Computed values

DFT (r2SCAN) run on cobalt arsenide sulfide (CoAsS) (space group P2₁3, cubic), temp. 300 K finished: lattice thermal conductivity = 29 W/(m K), isotopically pure lattice thermal conductivity = 29 W/(m K), lattice thermal conductivity in 100 nm grains = 15 W/(m K), lattice thermal diffusivity = 12 mm²/s, isochoric heat capacity = 2.50 MJ/(m³ K), heat capacity weighted anharmonic linewidth percent of frequency = 0.23
DFT (r2SCAN) run on Cs₂K₃NaH₄F₂ (space group C2, monoclinic) finished: volume = 23.4 Å³ per atom
rVV10 run on Pt₃Se₄Te₂ (space group P3m1, trigonal), at p = 1 GPa finished: lowest optical phonon at the zone centre (negative if imaginary) = 31.98 cm⁻¹
DFT (r2SCAN) run on Y(SeO₃)Cl (space group Pnma, orthorhombic) finished: field gradient Vzz (Y) = -5.92 ×10²¹ V/m², field gradient's asymmetry (Y) = 0.43, field gradient Vzz (Se) = -36.0 ×10²¹ V/m², field gradient's asymmetry (Se) = 0.17, field gradient Vzz (Cl) = 5.50 ×10²¹ V/m², field gradient's asymmetry (Cl) = 0.33
r2SCAN+rVV10 run on potassium bismuth plutonium sulfide K₃BiPu₃S₈ (space group R-3m, rhombohedral) finished: net moment = 0.93 μB per atom
DFT (r2SCAN) run on francium copper hydride Fr₂CuH₃ (space group C2/c, monoclinic) finished: electron mass (at 5° from the normal to the bc plane) = 0.44 m_e, electron mass (along b) = 0.46 m_e, electron mass (at 5° from c) = 1.8 m_e
DFT (r2SCAN) run on intermetallic Ti₈PdAu₃ (space group P4/mmm, tetragonal) finished: volume = 16.7 Å³ per atom
r2SCAN+rVV10 run on radium vanadium sulfide Ra₃V₂S₈ (space group R-3m, rhombohedral) finished: distance to the next valence band = 0.00 eV
hybrid DFT (HSE06) run on CaFeO₂I (space group C2/m, monoclinic) finished: sizes of the largest moments within atomic spheres (Fe) = 3.86 μB, sizes of the largest moments within atomic spheres (O) = 0.11 μB
hybrid DFT (HSE06) run on sodium lithium indium bromide NaLiInBr₃ (space group P2₁/m, monoclinic) finished: calculated least direct gap = 3.78 eV, calculated band gap with spin-orbit coupling = 3.71 eV
DFT (r2SCAN) run on barium magnesium tetrafluoride (BaMgF₄) (space group Cmc2₁, orthorhombic) finished: electron density of states mass = 0.54 m_e, effective density of conduction states at 300 K = 1e+19 per cm³, distance to the next conduction band = 1.09 eV, hole mass = 9.9 m_e, hole density of states mass = 24 m_e, effective density of valence states at 300 K = 2.9e+21 per cm³
DFT (r2SCAN) run on iron iridium germanide Fe₆IrGe (space group R-3m, rhombohedral) finished: width of hyperbolic range = 0.00 eV, mean interband ε2 from 800 to 2500 nm = 40
r2SCAN+U run on mullite-type YMn₂O₅ finished: elastic constant (C44) = 99.8 GPa, elastic constant (C55) = 85.6 GPa, elastic constant (C66) = 81.2 GPa
vdW-DF3-opt2 run on Sb2Te2S (space group R-3m) finished: volume = 29.6 Å³ per atom
hybrid DFT (HSE06) run on Fr₃CsBr₄F₄ (space group Amm2, orthorhombic) finished: energy of formation = -1.83 eV per atom
DFT (r2SCAN) run on lutetium nickel carbide LuNiC₂ (space group Amm2, orthorhombic) (remark: metallic, and in good metals electrons carry most of the heat) finished: bulk over shear modulus = 1.63, longitudinal sound speed = 5.88 km/s, transverse sound speed = 3.42 km/s, mean sound speed = 3.79 km/s, Debye temperature = 501 K, minimum lattice thermal conductivity = 1.4 W/(m K) [experimental value: LuNiC2 (monoclinic CDW superstructure, Cm): Debye temperature 500 K (single crystal, calorimetric, low temperature specific heat)]